Calculations on electrons in BaY2Si2O7F2 (P-1) with r2SCAN + spin-orbit coupling yield a Seebeck coefficient at 600 K (doping 1e+18 per cm³) of -609 μV/K, a Seebeck coefficient at 600 K (doping 1e+19 per cm³) of -412 μV/K, a Seebeck coefficient at 600 K (doping 1e+20 per cm³) of -225 μV/K and a Seebeck coefficient at 600 K (doping 1e+21 per cm³) of -88 μV/K.
Calculations on YTi (No. 57) with r2SCAN (remark: The state that began with all its spins parallel has lost its moments, and lies 41 meV per spin above this order in r2SCAN, which is far less than parallel spins do in the model. So its spins don't follow the model, and none of these values can be relied on) yield a Curie Weiss temperature of -382 K, a magnon bandwidth of 511 meV, a fastest magnon speed of 180 km/s and a slowest magnon speed of 84 km/s.
Calculations on Mn<sub>3</sub>Pd<sub>12</sub>As (No. 123) with r2SCAN yield a nearest neighbours (Mn–Pd) of 2.75 Å, a nearest neighbours (Pd–Pd) of 2.75 Å and a nearest neighbours (Pd–As) of 2.76 Å.
With HSE06+D3, we obtain for C4OS5 (Pc) (at 4 GPa) a lattice constant a of 3.673 Å, a lattice constant b of 10.14 Å, a lattice constant c of 8.413 Å, a density of 2.432 g/cm³, a mean distance to the nearest neighbour of 1.522 Å and a shortest distance from C to its first shell of neighbours of 1.210 Å. Experimentally, C4OS5 (Pc) has a = 3.964, b = 11.021 Å (single crystal, 294 K, single-crystal X-ray diffraction, on the paper's own axes).
With r2SCAN+rVV10, we obtain for KPaS<sub>2</sub> (No. 166) a nearest neighbours (Pa–S) of 2.80 Å and a nearest neighbours (K–S) of 3.14 Å.
With r2SCAN, we obtain for Co<sub>3</sub>Rh<sub>2</sub> (No. 71) a reflectance (450 nm) of 64 %, a reflectance (550 nm) of 66 %, a reflectance (633 nm) of 67 % and a reflectance (650 nm) of 67 %.
With r2SCAN, we obtain for Dy5BS4 (I4/m) a density of 7.60 g/cm³, an energy above competing phases of 6 meV/atom and a states at Fermi level of 0.26 per eV per atom.
Calculations on chalcopyrite copper gallium telluride (temperature: 300) with Boltzmann equation in the hybrid HSE06 yield a mean lattice thermal conductivity at 300 K by the Boltzmann equation in HSE06 of 9.88 W/(m K), a lattice thermal conductivity in its worst direction at 300 K by the Boltzmann equation in HSE06 of 9.71 W/(m K), a ratio of the best direction's lattice thermal conductivity to the worst's at 300 K by the Boltzmann equation in HSE06 of 1.05, a mean width of the phonons, as a share of their frequency, at 300 K by the Boltzmann equation in HSE06 of 1.07 % and a share of the lattice thermal conductivity that is tunnelling between modes at 300 K by the Boltzmann equation in HSE06 of 1.25 %. In experiments on it, the thermal conductivity is 8 W/(m K) (polycrystal, 295 K, laser flash with Dulong-Petit heat capacity).
With r2SCAN+rVV10 with HSE06 band edges, we obtain for MgIn<sub>2</sub>S<sub>4</sub> (100) [Fd-3m] on CaMoO<sub>4</sub> (001) [I4<sub>1</sub>/a] a valence offset (film less substrate) of 1.45 eV and a conduction offset (film less substrate) of -0.640 eV.
With HSE06 with r2SCAN's spin-orbit shift, we obtain for SnSe2 on antimonene (remark: unreliable, as it has next to no gap) a theoretical lower sheet's gap of 1.47 eV and a theoretical upper sheet's gap of 1.45 eV.
With r2SCAN, we obtain for Ca<sub>4</sub>Pd<sub>2</sub>Au<sub>5</sub> (No. 10) a states at the Fermi level per eV per atom of its element (Ca 3d) of 0.24, a states at the Fermi level per eV per atom of its element (Pd 4d) of 0.14 and a states at the Fermi level per eV per atom of its element (Au 5d) of 0.052.
Calculations on Sr<sub>2</sub>Ru<sub>12</sub>P<sub>7</sub> (No. 174) with r2SCAN yield a unscreened plasma energy of free electrons of 1.69 eV, a least unscreened plasma energy over polarisations of 1.05 eV, a lowest plasmon of 21.22 eV, a sunlight absorbed by an opaque piece of 45 %, a daylight through a 10 nm film of 21 % and a width of hyperbolic range of 0.00 eV.